DFT results

crystal	space group	system	functional	remark	result	lab value
LaBiOSe$_2$	P4/nmm	-	r²SCAN shifted to the HSE06 gap+SOC	-	calculated onset–gap separation (E$_{onset}$ − E$_{gap}$) 0.00 eV; direct optical absorption coefficient α at λ = 589 nm 51 per μm; photovoltaic efficiency limit of a 0.5 μm film from direct optical transitions 13.4 %	-
hafnium zirconium oxide (HfZrO$_4$)	P2$_1$/c	(001) face	DFT-r2SCAN	-	surface energy γ 1.54 J m⁻²	-
La7Pd3	P63mc	-	DFT-r2SCAN	-	percent change in lattice parameter a per 1% change in volume 0.30; % change in c per 1% change in cell volume 0.40	-
Sr2Pt3AuAs4	P-4m2	-	DFT-r2SCAN	-	hyperbolic bandwidth 0.00 eV; mean interband ε″ (800–2500 nm) 31	-
intermetallic Zr$_3$Mn$_2$Ga	P4/mmm	-	DFT-r2SCAN	-	mean atoms-in-molecules (AIM) charge on Zr 0.83 e; mean atoms-in-molecules (AIM) charge on Mn -0.69 e; mean atoms-in-molecules (AIM) charge on Ga -1.12 e	-
lithium lanthanum germanide (LiLaGe$_2$)	Pnma	n-type carriers	r²SCAN+SOC	The undoped crystal's own electrons and holes change the coefficient by 10 μV/K or more up to 10²¹ per cm³ at 300 K, up to 10²¹ at 600 K and up to 10²¹ at 900 K, and the second set's often at heavier doping and lower temperature too. Those values, of which some even have their sign reversed, hang on the overlap, and on giving electrons and holes the same relaxation time. r2SCAN can close a real gap. HSE06 gives these bands no gap	maximum PF/τ at 600 K 0.46 ×10¹⁰ W/(m K² s); maximum PF/τ at 900 K 2.4 ×10¹⁰ W/(m K² s)	-
C$_{13}$H$_{17}$BrO$_3$	P2$_1$	-	r²SCAN+rVV10	elastically unstable	C$_{46}$ 2.5 GPa	-
intermetallic Ir$_2$MnGa	P4/mmm	-	DFT-r2SCAN	-	mean atoms-in-molecules (AIM) charge on Ir -0.92 e; mean atoms-in-molecules (AIM) charge on Mn 0.98 e; mean atoms-in-molecules (AIM) charge on Ga 0.86 e	-
sodium lithium sulfide (NaLi$_5$S$_6$)	R32	-	DFT-r2SCAN	-	theoretical density 1.934 g/cm^3; average distance from each atom to its closest neighbor 2.364 Å; cell length a 7.028 Å; unit-cell parameter c 15.06 Å; avg. 1NN shell distance (S site) 2.148 Å	-
AgMgBeAlTe4	P3m1	-	HSE06 with spin-orbit coupling where it matters, at 300 K	-	density of states effective mass of holes calculated with the HSE06 hybrid functional 0.75 m₀	-
Cs2SnSe3	C2/m	-	r²SCAN+rVV10	-	C$_{11}$ 23.2 GPa; C$_{12}$ 3.6 GPa; C$_{13}$ 12.0 GPa; C$_{22}$ 35.9 GPa; C$_{23}$ 6.2 GPa; C$_{33}$ 36.1 GPa	-
Mn$_2$Cl$_2$BrI	Cm	neutral antisite Br on the I sublattice (Br$_{I}$), 24-atom cell	r²SCAN+rVV10	-	average outward movement of the atoms coordinating the defect site -0.021 Å; maximum host-atom displacement 0.024 Å	-
SiSn(001) surface	Pnnm	10.6 Å film, hydrogen-capped	DFT-PBEsol	-	surface EA 3.52 eV	-
HfTiCSe	P-6m2	-	DFT-r2SCAN	-	Im ε$_{inter}$ at ħω = 3 eV 7.6; Im ε$_{inter}$ at ħω = 5 eV 13	-
beta-Li$_3$BN$_2$	-	antisite N on the B sublattice (N$_{B}$), in the growth that favours it most	r²SCAN with HSE06 band edges	-	formation energy in the +1 charge state with the Fermi level at the valence band maximum 0.47 eV; formation energy in the 0 charge state with the Fermi level at the valence band maximum 2.15 eV; formation energy in the -1 charge state with the Fermi level at the valence band maximum 5.67 eV; formation energy in the -2 charge state with the Fermi level at the valence band maximum 9.46 eV; formation energy in the -3 charge state with the Fermi level at the valence band maximum 13.49 eV	-
thallium silver tin fluoride (TlAgSnF$_6$)	P312	-	DFT-r2SCAN	-	electron density-of-states effective mass 0.67 m₀; CB effective density of states at 300 K 1.4e+19 cm^-3; gap to the next-higher conduction band 3.01 eV; hole effective mass 43 m₀; valence-band density-of-states effective mass 33 m₀; VB effective density of states at 300 K 4.7e+21 cm^-3	-
niobium cobalt arsenide (NbCoAs)	Pnma	Au in dilute solid solution	DFT-r2SCAN	it replaces As; with a chemical potential of -1.25 eV for the replaced atom	heat of solution ΔH$_{sol}$ from the pure element 1.10 eV	-
strontium palladium copper antimonide (Sr$_2$Pd$_5$Cu$_2$Sb)	P4/mbm	-	DFT-r2SCAN	-	Sr 4d PDOS at E$_F$ (states/eV/Sr atom) 0.10; Pd 4d PDOS at E$_F$ (states/eV/Pd atom) 0.13; Cu 3d PDOS at E$_F$ (states/eV/Cu atom) 0.048; Sb 5s PDOS at E$_F$ (states/eV/Sb atom) 0.049; Sb 5p PDOS at E$_F$ (states/eV/Sb atom) 0.42	-
Hg$_6$Si$_2$O$_7$	C2/m	-	DFT-HSE06	-	calculated energy band gap 2.36 eV	-
Sc3AlO	Pm-3m	-	DFT-r2SCAN	-	electronic density of states near the Fermi level (within about 0.2 eV) 0.655 states/eV per atom; directionally averaged bare plasma frequency 3.723 eV; ρ$_{0λ}$ averaged over transport directions 13.35 10⁻¹⁶ Ω m²	-
neltnerite (CaMn$_6$SiO$_{12}$)	-	-	r²SCAN+U	-	T$_C$ 191 K; mean-field ordering temperature 275 K; Weiss temperature 273 K; energy span of the magnon dispersion 61 meV; stiffness constant D in the magnon dispersion E = Dq² 60 meV Å²; exchange stiffness parameter 2.7 pJ/m	-
Re$_2$SeS$_3$	P$\bar{1}$	-	DFT-HSE06	-	calculated minimum direct band gap 1.69 eV; calculated band gap including spin-orbit coupling 1.48 eV; calculated lowest direct bandgap including spin-orbit interaction 1.48 eV	-
tantalum oxide (Ta$_2$O$_5$)	Cm	-	DFT-r2SCAN	-	P$_{sp}$ 36.2 μC/cm2; upper bound on the polarization switching barrier 43.7 meV/atom; polar well depth ΔE per atom (upper bound) 43.7 meV/atom; upper limit on the intrinsic ferroelectric switching field E$_{sw}$ 38.0 MV/cm; E$_{nonpolar}$ − E$_{polar}$ 43.7 meV/atom	-
Cs3Bi2Br9	P-3m1	+3% biaxial strain in the (0001) plane	GW (G₀W₀@r²SCAN)	-	calculated minimum vertical band gap 4.224 eV	Cs3Bi2Br9 (P-3m1): optical gap = 2.84 eV (at the exciton peak, at room temperature, by spectroscopic ellipsometry, on a single crystal)
KTl2AuO2	Pnnm	-	r²SCAN+rVV10	-	energy above the ground-state hull 96 meV/atom; atomization energy per atom 3.30 eV/atom; theoretical density 8.41 g/cm^3; energy of formation including the spin-orbit interaction -0.735 eV/atom	-
lithium iridium telluride (LiIrTe$_2$)	P$\bar{3}$m1	-	r²SCAN+D3(BJ)-ATM	-	formation energy -0.61 eV/atom	-
thallium barium telluride (Tl$_2$BaTe$_2$)	R$\bar{3}$m	-	r²SCAN+rVV10	-	electron effective mass m* 0.41 m₀	-
vanadium oxide (V$_3$O$_7$)	C2/c	-	DFT-HSE06	-	largest sphere-integrated V moment magnitude 0.71 μB; largest sphere-integrated O moment magnitude 0.11 μB	-
zirconium nickel silicide (Zr$_3$Ni$_2$Si$_4$)	C2/m	-	DFT-r2SCAN	-	CIELAB lightness L* 76; CIE 1976 a* coordinate 1; CIELAB yellow-blue coordinate b* 4; CIE 1976 a,b chroma 4	-
SrSb$_2$B$_2$O$_7$	R32	-	DFT-r2SCAN	-	shear modulus of elasticity 35 GPa; E-modulus 93 GPa	-
lanthanum scandium silicide (LaScSi)	I4/mmm	-	DFT-r2SCAN	-	Im ε$_{inter}$ at ħω = 3 eV 11; Im ε$_{inter}$ at ħω = 5 eV 8.8	-
intermetallic Ca$_3$Pd$_3$Cu	Cmcm	-	DFT-r2SCAN	-	bulk modulus 65 GPa	-